Simulation summary

Crystal & Symmetry & System & Theory & Remark & Result & experiment \\
\hline
rhombohedral bismuth(III) sulfide & R-3m, rhombohedral & - & r2SCAN+rVV10 & - & modulus of elasticity in shear 21.4 GPa; E-modulus 53.4 GPa; Poisson ratio 0.25; mass density 6.52 g/cm3; bulk modulus −V(∂P/∂V) 30.8 GPa; universal elastic anisotropy (A_U) 1.8 & Bi2S3 (Pnma): Young's modulus = 41.5 GPa, bulk modulus = 36.6 GPa; Bi2S3 (bismuthinite, Pnma): density = 6.8 g/cm³ \\
CuAu-I ordered InGaAs2 & P-4m2 & - & HSEsol, of the electrons alone, at long wavelengths & - & Δn 0.008; optical refractive index 3.394 & - \\
tetragonal yttrium oxyfluoride & P4/nmm, tetragonal & - & HSE06 & - & calculated electronic band gap 4.34 eV & YOF (R-3m): band gap = 7.2 eV (powder) \\
cubic Y3CBi & Pm-3m, cubic & - & r2SCAN & - & number of electrons in occupied 4d states per Y atom 2.1; number of electrons in occupied 2p states per C atom 3.4; mean energy of the filled carbon 2p states measured from the Fermi level -2.71 eV; number of electrons in occupied 6s states per Bi atom 1.6; mean energy of the filled bismuth 6s states measured from the Fermi level -11.86 eV; number of electrons in occupied 6p states per Bi atom 3.7 & - \\
Tb2Ti2O5S2 & I4/mmm & Mg on Tb's site & DD-RSH-CAM & further charges may be stable; 4f levels left out & transition level ε(0/-1) measured from the VBM 0.26 eV; transition level ε(0/-1) measured down from the CBM 2.35 eV & - \\
tetragonal K2Na4Be2O5 & P42/mnm, tetragonal & - & r2SCAN & - & ⟨q_Bader⟩(K) 0.79 e; ⟨q_Bader⟩(Na) 0.85 e; ⟨q_Bader⟩(Be) 1.73 e; ⟨q_Bader⟩(O) -1.68 e & - \\
Mg4W3O14 & P-1 & - & r2SCAN+U & the magnetic order is undecided & net magnetic moment μ 0.05 μB per atom & - \\
tetragonal La5Se4S & I4/mmm, tetragonal & - & r2SCAN+rVV10 & - & bulk modulus B 78 GPa & - \\
orthorhombic yttria & Pbca, orthorhombic & - & r2SCAN & - & electron effective mass m* 2.00 m0 & - \\
orthorhombic AgC3ON3 & Pbca, orthorhombic & - & r2SCAN & - & hole polaron level above the VBM 0.42 eV; E_ST (hole) 0.15 eV & - \\
tetragonal TaTcO4 & I41md, tetragonal & - & HSE06 & - & net magnetic moment μ 0.00 μB per atom & - \\
rhombohedral Sr4P2HBr & R-3m, rhombohedral & - & HSE06 & - & calculated lowest direct bandgap 2.397 eV; m_h* (harmonic average over directions) 0.956 m0 & - \\
tetragonal RbIn4I5 & I4/m, tetragonal & ε_biax = +0.75% in the (001) plane & r2SCAN & - & lowest zone-center optical phonon frequency (negative if imaginary) 11.97 cm-1 & - \\
monoclinic Sr6Si2O & P21/c, monoclinic & (001)-oriented surface, top layer half a plane of O, then 2 Sr & r2SCAN & - & E_vac − E_F 2.57 eV & - \\
κ-aluminium fluoride & - & - & r2SCAN & - & frequency ω of the strongest infrared-active mode 653 cm-1; IR intensity of the most intense mode 278 km/mol; total IR intensity 1471 km/mol; maximum polar-mode LO frequency ω_LO 811 cm-1 & - \\
orthorhombic La2GaSi2 & Immm, orthorhombic & - & r2SCAN & - & unscreened plasma energy of the conduction electrons 3.66 eV; smallest principal Drude plasma energy ħω_p 3.01 eV; energy of the lowest plasmon mode 13.18 eV; solar absorptance α_s (opaque) 45 %; luminous transmittance of a 10 nm thick film 22 %; spectral width of the indefinite-permittivity range 0.00 eV & - \\
ZrTaSi & I4/mmm & (001) surface, 7.3 Å film & r2SCAN+SOC & - & surface energy σ 1.78 J/m2 & - \\
CsRbCdNiF6 & F-43m & spins ferromagnetic & MS0 & - & net magnetic moment μ 0.20 μB per atom & - \\
K3TiBr6 & P21/c & - & r2SCAN+U+rVV10 & - & Curie temp. 0.89 K; T_ord (mean field) 1.2 K; Weiss temperature 1.2 K; bandwidth of the spin-wave dispersion 1.1 meV; spin wave stiffness D 5.5 meV Å²; A_ex 0.01 pJ/m & - \\
amorphous zinc magnesium tin indium oxide (Mg/(Zn+Mg+Sn+In) = 0.27, Sn/(Zn+Mg+Sn+In) = 0.22, In/(Zn+Mg+Sn+In) = 0.15) & - & - & r2SCAN+rVV10 & a learned potential made the glass; this method failed its lab check; its conductivities tend to be low & κ_AF at 100 K 0.438 W/mK; κ_AF at 150 K 0.592 W/mK; κ_AF at 200 K 0.699 W/mK; κ_AF at 250 K 0.773 W/mK; κ_AF at 400 K 0.885 W/mK; κ_AF at 500 K 0.918 W/mK & - \\
tetragonal Mo4AlSn & I422, tetragonal & - & HSE06 & - & mean density of states in a window of roughly ±0.2 eV centred on E_F 0.637 states/eV per atom; C11 186.1 GPa; C12 235.1 GPa; C13 111.9 GPa; C33 330.8 GPa; C44 59.03 GPa & - \\
triclinic Fe2GeO5 & P-1, triclinic & - & r2SCAN+U & - & elastic stiffness constant C45 -2.7 GPa; elastic stiffness constant C46 -4.3 GPa; elastic stiffness constant C56 12.1 GPa & - \\
B2 RhFe & - & keeping the RhGa lattice & PBEsol+DMFT & - & largest lasting magnetic moment of any d shell in the paramagnetic regime 2.840 μB; largest unscreened (instantaneous) d-shell local moment 2.997 μB & - \\
tetragonal In2AlP3 & I-4m2, tetragonal & substitutional Sr on the In site (SrIn) & the study of a defect (r2SCAN, against HSE06's band edges, with one trapped carrier's self-interaction removed) & - & defect formation enthalpy at mid-gap E_F under the growth conditions most favourable to the defect 2.07 eV; defect formation energy E_f (most stable site, E_F at mid-gap, growth conditions favoring the defect) 2.07 eV & - \\